Computed values

With r2SCAN+rVV10 with HSE06 band edges, we obtain for V on Zn's site in CdZnSe2 (Cm) (site 2a at 0.49 0 0.48) a number of unpaired spins in charge state +1 of 2 and a number of unpaired spins in charge state 0 of 3.
Calculations on IrRh$_8$(001) (I4/mmm, #139) (t$_{film}$ = 7.6 Å) with r²SCAN yield a surface energy σ of 2.8 J/m².
Calculations on haydeeite (Cu$_3$Mg(OH)$_6$Cl$_2$) with r2SCAN+U+rVV10 yield an absolute value of the nuclear quadrupole coupling constant of magnesium of 6.03 MHz, a highest Mg NQR frequency of 1.81 MHz, an oxygen electric field gradient (V$_{zz}$) of 9.54 ×10²¹ V/m², an O quadrupolar asymmetry parameter η$_Q$ of 0.32, an absolute value of the nuclear quadrupole coupling constant of oxygen of 5.90 MHz and a highest O NQR frequency of 1.74 MHz.
Calculations on Mg2Co3O8 (P-1) with r2SCAN+U yield a band-gap shift per unit pressure of -2.3 meV/GPa, a calculated ∂E$_g$/∂(ln V) of 0.39 eV, a calculated dE_g^dir/d ln V of 0.93 eV, a relative change in magnetic moment per unit volumetric strain, (dM/M)/(dV/V) of 0.73 and an incompressibility K of 168 GPa.
With r2SCAN+rVV10, we obtain for ordered ZrSe$_{1.2}$Te$_{0.8}$ (P$\bar{3}$m1, #164) (-0.5% (0001) biaxial strain) a near-Fermi-level density of states (DOS, window half-width ≈ 0.4 eV) of 0.230 states/eV per atom, a strain energy E$_s$ of 0.448 meV/atom and a ⟨σ$_∥$⟩ (tension positive) of -0.507 GPa.
With r2SCAN+rVV10, we obtain for a film of BaZnF$_4$(010) on Lu$_2$Sn$_2$O$_7$(110) a work of separation (WoS) of 0.76 J/m², a shortest nearest-neighbour distance across the interface of 2.12 Å and an interface dipole potential step ΔV of -0.02 eV.
With r2SCAN+U, we obtain for olivine FePO4 (Pnma) (at 600 K) a κ$_L$ along a in a single 100 nm grain of 3.0 W/(m·K), a grain-interior phonon thermal conductivity parallel to b at 100 nm grain size of 3.3 W/(m·K) and a lattice thermal conductivity along the c axis within a single 100 nm grain of 3.1 W/(m·K).
With HSE06, we obtain for c-zirconium(IV) nitride (I$\bar{4}$3d, #220) (biaxially strained by +2% in the (001) plane, cell otherwise fixed) an avg. NN distance r$_{NN}$ of 2.193 Å, a shortest center-to-vertex distance in the N coordination polyhedron of 2.189 Å and a longest N–neighbour distance in the first coordination sphere of 2.738 Å.
With r²SCAN, we obtain for MnCoCuZn (F-43m) a bulk modulus K of 141 GPa.
Calculations on InTaI$_6$ (C2/m, #12) with r2SCAN+rVV10 yield a plasma frequency of 0.50 eV, a r.m.s. Fermi speed of 3.39 ×10⁵ m/s, a bulk resistivity × electron mean free path of 782 ×10⁻¹⁶ Ω m², a minimum plasma frequency of 0.10 eV, a maximum plasma energy ħω_p of 0.82 eV and a product of resistivity and electron mean free path along the most favourable axis of 298 ×10⁻¹⁶ Ω m².
With HSE06+D3, we obtain for CaSeO4 (I41/a) an E$_f$ of -1.8 eV/atom. Experimentally, CaSeO4 (phase not stated) has a formation enthalpy of -265.25 kcal/mol (298 K).
With r2SCAN with HSE06 band edges, we obtain for Mg on La's site in La3CuO2S3 (Pnma) (site 4c at 0.29 0.25 0.39) (remark: further charges may be stable) an ε(−/0) − E$_v$ of 0.12 eV and an E$_c$ − ε(−/0) of 1.71 eV.
With HSE06, we obtain for SnMoO$_4$ (I4$_1$md, #109) an electronic contribution to the dielectric constant of 6.70, a refr. index of 2.59, a birefringence Δn of 0.214, a reflectivity below the band gap of 0.196 and an α$_{el}$ of 11.1 Å³ per formula unit.
With r²SCAN, we obtain for Zr2WPt (P4/mmm) an atomic volume of 19 Å^3/atom.
With r²SCAN, we obtain for Na$_6$CuCl$_8$ (I4/mmm, #139) a total magnetic moment per atom of 0.0 Bohr magnetons per atom.
Calculations on a vacant Cl site ($\mathrm{Va_{Cl}}$) in Be$_2$Te$_7$Cl$_6$ (Pnnm, #58) (Wyckoff position 8h (0.14, 0.15, 0.15), chemical potentials set by the host's decomposition phases) with r2SCAN+rVV10 with HSE06 band edges yield a defect formation energy with E$_F$ halfway between the VBM and CBM of 1.25 eV.
Calculations on free holes in Cs$_2$SiAs$_2$ (Ibam, #72) with HSE06+SOC yield a Seebeck coefficient at 900 K and a carrier concentration of 1e+18 cm⁻³ of 640 uV/K, a Seebeck coefficient at 900 K and a carrier concentration of 1e+19 cm⁻³ of 443 uV/K, a Seebeck coefficient at 900 K and a carrier concentration of 1e+20 cm⁻³ of 251 uV/K and a Seebeck coefficient at 900 K and a carrier concentration of 1e+21 cm⁻³ of 86 uV/K.
With r2SCAN+rVV10, we obtain for Na$_3$Dy$_2$BiTe$_6$ (C2/m, #12) a m$_e$* of 0.78 m0.
Calculations on Cu as a dilute alloying solute in dimolybdenum nitride (I4$_1$/amd, #141) with r²SCAN (remark: it replaces Mo) yield a solution energy at the solubility limit of 0.85 eV and a solute misfit volume of -0.8 Å³ per solute atom.
Calculations on the Cu_Mn + Mn_Cu antisite pair in La$_4$Cu$_6$MnS$_{10}$ (P$\bar{1}$, #2) (charge: 0) with r²SCAN (remark: ends as another defect, in which an exchanged atom lies far from the site that it was given) yield a formation energy of a pair of neighbouring anti-site defects of 0.57 eV.
With MS0, we obtain for dicobalt nitride (Pnnm, #58) (remark: doubtful: it relaxed to a cell whose proportions differ from the given one's by over 8%) an atomic volume of 9 Å^3/atom. In the lab, it shows a volume of 9.52 Å³/atom (diffraction).
Calculations on Cr4HfSe8 (P-3m1) with mBEEF yield a near-Fermi-level density of states (DOS, window half-width ≈ 0.4 eV) of 0.246 states/eV per atom, a spin polarisation near the Fermi level of 51.00 % and a maximum local spin moment of 3.077 μ_B.
Calculations on Y$_2$Co$_{15}$Al$_2$ (R$\bar{3}$m, #166) with r2SCAN+SOC yield a μ$_{orb}$ of Al (spins ∥ c) of -0.002 μ_B.
Calculations on n-type carriers in protactinium pentachloride (C2/c, #15) with r2SCAN+SOC (remark: The electrons are so heavy that they may hop rather than move in bands, which the calculation assumes) yield a Seebeck coefficient at 300 K and a carrier concentration of 1e+18 cm⁻³ of -779 uV/K, a Seebeck coefficient at 300 K and a carrier concentration of 1e+19 cm⁻³ of -580 uV/K, a Seebeck coefficient at 300 K and a carrier concentration of 1e+20 cm⁻³ of -381 uV/K and a Seebeck coefficient at 300 K and a carrier concentration of 1e+21 cm⁻³ of -173 uV/K.